SrGaGeH (P3m1), electrons / r²SCAN+SOC (remark: The undoped crystal's own electrons and holes change the coefficient by 10 μV/K or more up to 10¹⁸ per cm³ at 900 K, and the second set's often at heavier doping and lower temperature too. Those values hang on the gap, and on giving electrons and holes the same relaxation time. r2SCAN usually makes a gap too narrow. HSE06 gives these bands a gap of 0.97 eV) / thermoelectric power at 600 K and a carrier density of 1e+18 cm⁻³ -592 uV/K / thermoelectric power at 600 K and a carrier density of 1e+19 cm⁻³ -395 uV/K / thermoelectric power at 600 K and a carrier density of 1e+20 cm⁻³ -204 uV/K / thermoelectric power at 600 K and a carrier density of 1e+21 cm⁻³ -67 uV/K
NiCN2 (No. 187) / PET-OMat-S (machine-learned potential) / atomic volume 10 Å^3/atom; vs experiment: NiCN2 (P63/mmc): volume = 9.98 Å³/atom (293 K, diffraction)
AlPSiS (P3m1) / PET-MAD-S 1.6+D3(BJ) (machine-learned potential) / ΔEf -0.6 eV/atom
Fe3Al2B2 (No. 10) / r²SCAN / magnetic moment 0.0 μB per atom
MgSe0.6875S0.3125–CdSe0.375S0.625 heterointerface, (001) orientation, at the in-plane lattice constant of InP / HSE06+SOC / CBM of CdSe0.375S0.625 relative to MgSe0.6875S0.3125 -1.305 eV / VBM of MgSe0.6875S0.3125 relative to CdSe0.375S0.625 -0.612 eV / theoretical band gap of MgSe0.6875S0.3125 3.653 eV / theoretical band gap of CdSe0.375S0.625 1.736 eV
SrMgSn (No. 62) / r²SCAN+SOC (remark: The undoped crystal's own electrons and holes change the coefficient by 10 μV/K or more up to 10¹⁹ per cm³ at 300 K, up to 10²⁰ at 600 K and up to 10²⁰ at 900 K, and the second set's often at heavier doping and lower temperature too. Those values, of which some even have their sign reversed, hang on the overlap, and on giving electrons and holes the same relaxation time. r2SCAN can close a real gap. HSE06 gives these bands no gap) / intrinsic c-axis thermopower at 300 K -52 uV/K / intrinsic c-axis thermopower at 600 K -35 uV/K / intrinsic c-axis thermopower at 900 K -23 uV/K
MoO3 (Cmcm) / r²SCAN+SOC (remark: The undoped crystal's own electrons and holes change the coefficient by 10 μV/K or more up to 10¹⁸ per cm³ at 300 K, up to 10²⁰ at 600 K and up to 10²⁰ at 900 K, and the second set's often at heavier doping and lower temperature too. Those values, of which some even have their sign reversed, hang on the gap, and on giving electrons and holes the same relaxation time. r2SCAN usually makes a gap too narrow. HSE06 gives these bands a gap of 1.10 eV) / intrinsic Seebeck coefficient at 300 K -424 uV/K / intrinsic Seebeck coefficient at 600 K -231 uV/K / intrinsic Seebeck coefficient at 900 K -173 uV/K
NaPmTe2 (R-3m) / r²SCAN+rVV10 / average atomic basin volume of sodium from Bader analysis 10.1 Å^3 / average atomic basin volume of promethium from Bader analysis 20.6 Å^3 / average atomic basin volume of tellurium from Bader analysis 49.5 Å^3
NdNiGa2 (Cmmm) / r²SCAN / principal EFG component Vzz at the Ni site -2.84 ×10²¹ V/m² / EFG asymmetry parameter η at the Ni site 0.11 / absolute value of eQV_zz/h at the nickel nucleus 11.1 MHz / highest zero-field quadrupole resonance frequency of the Ni nuclei 5.57 MHz
CsCo2PdBr8 (No. 148) / r²SCAN+U+rVV10 / effective mass of conduction electrons within the a–b plane 5.8 m_e / electron effective mass along [001] 9.2 m_e
TiV5Ga2 (No. 115) / r²SCAN / ρλ figure of merit along the worst transport axis 18.3 ×10⁻¹⁶ Ω m² / transport spin polarisation -20 %
chalcopyrite CuAlTe2 / PBE / ΔEf -0.3 eV/atom
Cs3BaGe2Cl9 (P-3m1) / r²SCAN+rVV10 / electron effective mass for density of states calculations 1.4 m_e / effective conduction band density of states (300 K) 4.2e+19 cm^-3 / energy difference between the first and second conduction bands 0.00 eV / effective hole mass 0.48 m_e / hole density-of-states effective mass 0.45 m_e / effective density of states for holes at T = 300 K 7.5e+18 cm^-3
face-centered cubic Rh (110)/monoclinic Ba2TiO4 (10-1) / r²SCAN+rVV10 / smallest cross-interface atomic separation 2.01 Å / interface dipole Δ 1.84 eV
ordered Cd0.5Zn0.5In2O4 (No. 160) / HSE06 / a 6.447 Å / c 15.44 Å / density 6.855 g/cm^3 / mean distance to the closest neighbouring atom 2.115 Å / shortest In–neighbor distance in the first coordination shell 2.095 Å / maximum first-shell In–neighbour separation r_max 2.216 Å
Ca5Cu2Rh2O12 (No. 1) / r²SCAN+U / n(Cu 3d) per atom summed over filled states 9.2 / occupied Cu 3d band center relative to the valence band maximum -3.84 eV / n(Rh 4d) per atom summed over filled states 6.7 / occupied Rh 4d band center relative to the valence band maximum -4.26 eV / n(O 2p) per atom summed over filled states 5.1 / occupied O 2p band center relative to the valence band maximum -2.79 eV
La3Pd2ZnIn3 (No. 189) / r²SCAN / ρλ figure of merit along the worst transport axis 42.6 ×10⁻¹⁶ Ω m²
ScTaN2O (No. 46) / r²SCAN / theoretical Eg (direct) 1.582 eV
ordered Sr0.5Ca0.5TiO3 (No. 63) / r²SCAN / n(Ti 3d) per atom summed over filled states 2.0 / occupied Ti 3d band center relative to the valence band maximum -3.24 eV / n(O 2p) per atom summed over filled states 5.1 / occupied O 2p band center relative to the valence band maximum -2.17 eV
CaY2Ge4O12 (No. 67), T = 600 K / r²SCAN / phonon frequency below which 50% of the heat is carried 57 1/cm / phonon frequency below which 90% of the heat is carried 288 1/cm
cubic GeTe (100)/cubic AlAs (110) heterostructure / r²SCAN+rVV10 with HSE06 band edges / VBM of GeTe relative to AlAs 0.54 eV / CBM of GeTe relative to AlAs -1.15 eV
Y2NiGe6 (No. 64) / r²SCAN / ΔEf -0.6 eV/atom
ordered Cs3AuBr1.5Cl0.5 (No. 12) / r²SCAN+rVV10 / theoretical direct band gap 3.56 eV / theoretical Eg^SOC 3.42 eV
VSe2H, 2D sheet / r²SCAN / a 3.253 Å / vertical distance between the top and bottom atoms 3.353 Å